DFT results

formula	space group	method	remark	formation energy [eV/atom]	observed
MnO8S2Sr	R-3	r²SCAN+U	-	-2.16	-
dicopper antimonide	P4/nmm	r2SCAN	-	0.03	formation enthalpy -0.04 eV/atom (thermochemical compilation)
S6ScTl3Y2	C2/m	r²SCAN+rVV10	-	-1.69	-
Al6Fe6Sc	Immm	r2SCAN	-	-0.34	-
Ca5Mo2O32Re6	P-1	r2SCAN	-	-2.29	-
LiZn9	P4/mmm	HSE06	-	-0.02	-
SSe5SnZr2	Cm	r²SCAN+rVV10	doubtful: it includes the strain energy of another functional's geometry	-1.18	-
BeCu2I4	I-42m	rSCAN	doubtful: it includes the strain energy of another functional's geometry	-0.53	-
BiAs7O12	P1	HSE06+D3(BJ)	doubtful: it includes the strain energy of another functional's geometry	-1.15	-
NaSrZnBi	F-43m	r2SCAN	-	-0.49	-
AuB2Mo	P3m1	r2SCAN	-	-0.12	-
Cs3I8Tl3V	R-3m	r²SCAN+U+rVV10	-	-1.09	-
BiGdO6Ra2	R-3	r2SCAN	-	-2.58	-
ReB2-type ruthenium diboride	-	r2SCAN	-	-0.30	-
Bi4Se4Br3Cl	Cm	r²SCAN+rVV10	doubtful: it includes the strain energy of another functional's geometry	-0.75	-
NaTl-type InLi	-	optB88-vdW	-	-0.28	-
C8H13NO6	P21	r²SCAN+rVV10	-	-0.38	-
BaGa6Ir	P4/mmm	optB88-vdW	doubtful: it includes the strain energy of another functional's geometry	-0.44	-
CHf2Sb	R-3m	r2SCAN	-	-0.76	-
HfPbS3Te	P3m1	r²SCAN+rVV10	-	-0.94	-
trimanganese silicide	Pm-3m	r2SCAN	-	-0.17	Mn3Si (cubic, Fm-3m): formation enthalpy -110.5 kJ/mol (298 K)
AgBrI	P-1	r²SCAN+rVV10	-	-0.26	-
tolbachite (copper dichloride)	C2/m	PBE+D3	-	-0.57	formation enthalpy -220.1 kJ/mol (298 K)
Al6O13Sr4	I-43m	r²SCAN+rVV10	-	-3.29	-
F5LaSn	C2/c	r2SCAN	-	-3.46	-
SrCa3Ge4	Cm	MACE-MPA-0 (machine-learned potential)	-	-0.66	-
InAu2ZnGa	P3m1	PBEsol+D3(BJ)	doubtful: it includes the strain energy of another functional's geometry	-0.13	-
Ag4Sc3Zn2	Cccm	r²SCAN+rVV10	-	-0.23	-
LiBiPd2O4	P4/nmm	r2SCAN	-	-1.15	-
Zr2ZnC	R-3m	r2SCAN	-	-0.64	-
Co5LaZn7	Imm2	r2SCAN	-	-0.12	-
ordered InW1.5Mo1.5S3	P-6	r²SCAN+rVV10	-	-0.49	-